HfH2Se2 (P-1, triclinic) / r2SCAN / a-axis lattice constant 3.776 angstrom / cell parameter along the b axis 3.776 angstrom / lattice parameter c 9.524 angstrom
K2Mo3O10 (C2/c) / r²SCAN0 / a-axis lattice constant 13.958 angstrom / cell parameter along the b axis 7.925 angstrom / lattice parameter c 8.850 angstrom / lattice parameter β 98.95 °
CuYBaSe3 (Cmcm, orthorhombic), Cl_{Se} (4-fold site), sublattice concentration 1/18 / r2SCAN / a-axis lattice constant 4.174 angstrom / cell parameter along the b axis 14.09 angstrom / lattice parameter c 10.59 angstrom / average distance from the dopant site to its 4 nearest neighbors 2.964 angstrom / relative change in mean atomic volume 0.053 %
CuBSSe (Cc, monoclinic) / HSE06 / a-axis lattice constant 7.330 angstrom / cell parameter along the b axis 7.330 angstrom / lattice parameter c 5.821 angstrom / crystal density 4.962 g/cm3 / average distance from each atom to its closest neighbor 2.060 angstrom / β angle of the conventional unit cell 127.5 °
Rh2Ti (P2/m, monoclinic) / r2SCAN / a-axis lattice constant 3.855 angstrom / cell parameter along the b axis 3.717 angstrom / lattice parameter c 6.262 angstrom / crystal density 9.868 g/cm3 / average distance from each atom to its closest neighbor 2.637 angstrom / average distance d_avg from Rh to the 12 nearest atoms 2.714 angstrom
Y2Zr2Rh3 (R-3m) / r2SCAN / a-axis lattice constant 4.597 angstrom / lattice parameter c 24.49 angstrom / crystal density 7.438 g/cm3 / average distance from each atom to its closest neighbor 2.823 angstrom / minimum distance from Rh to its nearest neighbors 2.765 angstrom / longest center-to-vertex distance in the Rh coordination polyhedron 3.357 angstrom
Rh6LaSe8 (R-3, rhombohedral) / r2SCAN / a-axis lattice constant 9.406 angstrom / lattice parameter c 11.76 angstrom
InYSe2 (R-3m, rhombohedral), Hf_{Y}, sublattice concentration 1/7 / r2SCAN / a-axis lattice constant 4.082 angstrom / lattice parameter c 23.39 angstrom / average distance from the dopant site to its 6 nearest neighbors 2.711 angstrom / relative change in mean atomic volume -1.654 %
AlGa3N4 (Amm2, orthorhombic), +1.5% axial strain in the [001] direction / r2SCAN / a-axis lattice constant 3.146 angstrom / cell parameter along the b axis 6.294 angstrom / lattice parameter c 9.069 angstrom / crystal density 5.403 g/cm3 / average distance from each atom to its closest neighbor 1.921 angstrom / minimum distance from Al to its nearest neighbors 1.897 angstrom
EuIn2As2 (P63/mmc) / PBE0 / a-axis lattice constant 4.235 angstrom / lattice parameter c 18.044 angstrom; vs expt.: a = 4.207, c = 17.849 Å (hexagonal, single crystal, 150 K, single-crystal X-ray diffraction)
Sr2Si5N8 (Pmn21, orthorhombic) / LDA / a-axis lattice constant 5.658 angstrom / cell parameter along the b axis 6.777 angstrom / lattice parameter c 9.269 angstrom
3R-NbS2 (R3m), +3% uniaxial strain along [11-20] / r²SCAN+D3(BJ) / a-axis lattice constant 3.326 angstrom / lattice parameter c 18.10 angstrom / crystal density 4.424 g/cm3 / average distance from each atom to its closest neighbor 2.465 angstrom / minimum distance from S to its nearest neighbors 2.464 angstrom / longest center-to-vertex distance in the S coordination polyhedron 2.488 angstrom; vs expt.: unstrained NbS2 (R3m): a = 3.34, c = 17.86 Å; unstrained NbS2 (rhombohedral, R3m): density 4.4 g/cm³ (298 K)
Pt3IrLa2Si4 (P-4m2, tetragonal) / r2SCAN / a-axis lattice constant 4.225 angstrom / lattice parameter c 10.09 angstrom
Cr7Ge (Pm-3, cubic) / r2SCAN / a-axis lattice constant 4.534 angstrom / crystal density 7.777 g/cm3 / average distance from each atom to its closest neighbor 2.310 angstrom / minimum distance from Cr to its nearest neighbors 2.235 angstrom / longest center-to-vertex distance in the Cr coordination polyhedron 2.777 angstrom
NbHfBa2O6 (Fm-3m, cubic), +3% equibiaxial strain in (111) / r2SCAN / a-axis lattice constant 8.368 angstrom / crystal density 7.292 g/cm3 / average distance from each atom to its closest neighbor 2.239 angstrom / minimum distance from O to its nearest neighbors 2.070 angstrom / longest center-to-vertex distance in the O coordination polyhedron 2.114 angstrom / perpendicular strain ε⊥ along the (111) normal -2.239 %
CuPS3 (P42/mnm), Te substituting for S (2-fold site), 1 in 24 / r2SCAN / a-axis lattice constant 5.342 angstrom / lattice parameter c 15.00 angstrom / average distance from the dopant site to its 2 nearest neighbors 2.492 angstrom / relative change in mean atomic volume 1.490 %